{"formula": "C7H4NiO2S7", "sg": "C2/c", "xc": "r²SCAN+D3(BJ)", "remark": "without LO-TO splitting", "highest optical phonon frequency at Γ [1/cm]": 3137}
{"formula": "interface between YRh2 and BeTe(001)", "xc": "r²SCAN with HSE06 band edges", "remark": "this method failed its lab check", "φBn [eV]": 1.49, "φBp [eV]": 0.92}
{"formula": "BiS2", "sg": "C2/m", "xc": "r²SCAN+rVV10", "band gap pressure coefficient [meV/GPa]": -65.6, "computed V(dE_g/dV) [eV]": 1.55, "modulus of hydrostatic compression [GPa]": 23.6, "lab value": "BiS2 (monoclinic high-pressure phase, C2/m): bulk modulus 35.5 GPa (powder XRD in diamond anvil cell)"}
{"formula": "AlAuNd", "sg": "Pnma", "case": "(100) facet, top layer Nd, then Al", "xc": "DFT (r2SCAN)", "Δz of surface Nd (positive away from the slab center) [Å]": -0.28}
{"formula": "C13H15CuN3O5", "sg": "Pc", "xc": "r²SCAN+rVV10", "formation enthalpy [eV per atom]": -0.3}
{"formula": "CoZn2O4", "sg": "P4_122", "xc": "r²SCAN+U", "elastic constant C11 [GPa]": 298, "elastic constant C12 [GPa]": 115, "elastic constant C13 [GPa]": 151, "elastic constant C33 [GPa]": 239, "elastic constant C44 [GPa]": 83.8, "elastic constant C66 [GPa]": 52.7}
{"formula": "PbLaBi3Nb2O11Te", "sg": "P21", "case": "(001) surface", "xc": "DFT (r2SCAN)", "specific surface energy [J m-2]": 0.5}
{"formula": "Pb2Rb3Br5Cl2", "sg": "I4/mmm", "xc": "r²SCAN+rVV10", "V/N [Å3/atom]": 40}
{"formula": "Nb3Te", "sg": "Pm-3n", "xc": "PBEsol + spin-orbit coupling", "median phonon energy weighted by contribution to the resistivity at 77 K [meV]": 18}
{"formula": "In2O3", "sg": "Pbcn", "xc": "DFT (r2SCAN)", "mean on-site force constant Φii of In [N/m]": 252, "mean on-site force constant Φii of O [N/m]": 185}
{"formula": "ZnSe", "case": "Ti_Zn center, at the allowed chemical potentials that minimize its formation energy", "xc": "r²SCAN with HSE06 band edges", "formation energy at the VBM for charge state +2 [eV]": -1.01, "formation energy at the VBM for charge state +1 [eV]": -0.35, "formation energy at the VBM for charge state 0 [eV]": 1.12}
{"formula": "Mo13Ti3", "sg": "Amm2", "xc": "DFT (r2SCAN)", "density [g/cc]": 9.25, "E_compound − E_competing phases [meV/atom]": 29, "cohesion energy [eV per atom]": 5.55, "density of states at the Fermi level [per eV per atom]": 0.54}